Calculated properties

r2SCAN+rVV10 predicts that Cs3Sb2Br9 (cesium antimony bromide) (P-3m1) has an incompressibility of 16 GPa. When it is measured, the bulk modulus is 13.1 GPa (trigonal layered halide perovskite, powder, high-pressure synchrotron XRD).
r2SCAN gives Hf2Co2Al (Immm) an incompressibility of 158 GPa.
r2SCAN gives CeIrSi (P213) an incompressibility of 113 GPa.
r2SCAN gives CrMn2GaC (P4/mmm) an incompressibility of 146 GPa.
HSE06 predicts that CuReO4 (copper(I) perrhenate) (I4_1cd) has an incompressibility of 35 GPa. As measured, it has a bulk modulus of 26 GPa (295 K, synchrotron X-ray diffraction in a diamond anvil cell with helium).
r2SCAN predicts that Ca4InGe4 (C2/c) has an incompressibility of 51 GPa.
r2SCAN+rVV10 gives NaGaSn7 (R3m) an incompressibility of 43 GPa.
r2SCAN gives ScNiAl3 (Pnma) an incompressibility of 108 GPa.
r2SCAN+rVV10 gives CdSnSbP (Cc) an incompressibility of 55 GPa.
PET-OMat-S (machine-learned potential) gives MgNiCuZn (F-43m) an incompressibility of 102 GPa.
r2SCAN gives Fe4Pt (R-3m) an incompressibility of 189 GPa.
r2SCAN predicts that Ni3Ir (I4/mmm) has an incompressibility of 243 GPa.